Crystal; Space group; Case; Method; Remark; Result; experimental value
kesterite-type Cu2ZnGeS4; -; sulfur-site fluorine; r²SCAN with HSE06 band edges; further charges may be stable; "trap level E_t − E_v (+1/-1) 0.98 eV; trap depth E_c − E_t (+1/-1) 0.92 eV"; -
La2AuCu; -; thin (110)-oriented layer, approximately 8 Å thick, indexed in the unit cell of the ordered structure; DFT-PBEsol; -; WF 3.01 eV; -
double perovskite Ba2MnMoO6; -; -; r²SCAN+U; -; maximum spin moment within an atomic sphere 4.22 μB; ordered moment 3.87 μB (for Mn, in a non-collinear model, at 1.5 K, by neutron diffraction, on a powder)
GaxIn1−xSb (x = 0.489); #216; random mixed crystal; r²SCAN+rVV10; -; "mean Ga–Sb NN distance 2.67 angstrom; mean In–Sb NN distance 2.81 angstrom"; -